Computed values

Ni5Pt4Cu4 [I4/m]
functional: r2SCAN meta-GGA
d ln μ/d ln V of the magnetic moment μ: 1.03
B: 209 GPa

hexagonal Y3Ir2PdSn3 [P-62m]
functional: r2SCAN meta-GGA
plasma frequency: 3.74 eV
rms electron group velocity at E_F: 5.49 ×10⁵ m/s
ρ_0 × λ: 20.7 ×10⁻¹⁶ Ω m²
lowest plasma frequency ω_p: 2.59 eV
largest intraband plasma frequency: 5.34 eV
electrical resistivity times electron mean free path (ρ·λ) for transport along the best axis: 10.6 ×10⁻¹⁶ Ω m²

Ti3SiB4 [P-6m2]
functional: DFT (PBEsol)
shear modulus G: 190 GPa
Young's modulus of elasticity: 440 GPa

MgZn2Te3 [Cmc21]
functional: MACE-MPA-0 (machine-learned potential)
formation enthalpy: -0.6 eV atom⁻¹

tetragonal NbPd6Au2 [P4_2/mnm]
functional: r2SCAN meta-GGA
formation enthalpy: -0.3 eV atom⁻¹

monoclinic HgGa2Se3 [P2_1/m]
functional: r2SCAN meta-GGA
crystallographic density D_x: 4.98 g/cc
energy above the lowest-energy combination of other phases: 57 meV/atom
cohesion energy: 2.81 eV atom⁻¹

SrGe2 [P-3m1]
functional: BLYP
a: 4.250 angstrom
c-axis lattice parameter: 5.290 angstrom
experiment: a = 4.104, c = 5.165 Å (diffraction)

orthorhombic Zr2PdSi2 [Immm]
functional: optB88-vdW
average DOS within approximately ±0.2 eV of the Fermi level: 0.676 states/eV per atom

trigonal MoTeSe [P-3m1]
functional: r2SCAN+rVV10
area-normalized exfoliation energy: 23.1 meV Å⁻²

monoclinic OsAs2P2 [P2_1/c]
functional: r2SCAN+rVV10
formation enthalpy: -0.3 eV atom⁻¹

tetragonal MoBe12 [I4/mmm]
functional: r2SCAN meta-GGA
4d orbital population per Mo atom (occupied states): 5.2
Mo 4d-band center vs. E_F (occupied states): -2.67 eV

hexagonal CaNi5 [P6/mmm], constrained to the GdNi5 lattice
functional: r2SCAN meta-GGA
average DOS within approximately ±0.2 eV of the Fermi level: 0.881 states/eV per atom
degree of spin polarisation around E_F: -68.80 %
highest spin moment of any atom: 0.569 μB

Sr4GaTaO8 [Cmmm], holes
functional: r2SCAN with spin–orbit coupling
(S²σ/τ)_max at T = 300 K: 13 ×10¹⁰ W/(m K² s)
(S²σ/τ)_max at T = 600 K: 26 ×10¹⁰ W/(m K² s)
(S²σ/τ)_max at T = 900 K: 32 ×10¹⁰ W/(m K² s)

monoclinic GaTeF [Pm]
functional: r2SCAN+rVV10
shear modulus G: 16.7 GPa
Young's modulus of elasticity: 41.4 GPa
Poisson ratio: 0.24
crystallographic density D_x: 5.26 g/cc
B: 20.2 GPa
A^U: 4.5

Bi2OS2 [Cmc21], at 300 K
functional: r2SCAN meta-GGA
median mean free path of heat-carrying phonons: 13 nm
median speed of heat-carrying phonons: 1.6 km/s
median heat-carrier lifetime: 8.0 ps

tetragonal iron trialuminide [P4_2/mnm]
functional: r2SCAN meta-GGA
theoretical band gap: 0.3 eV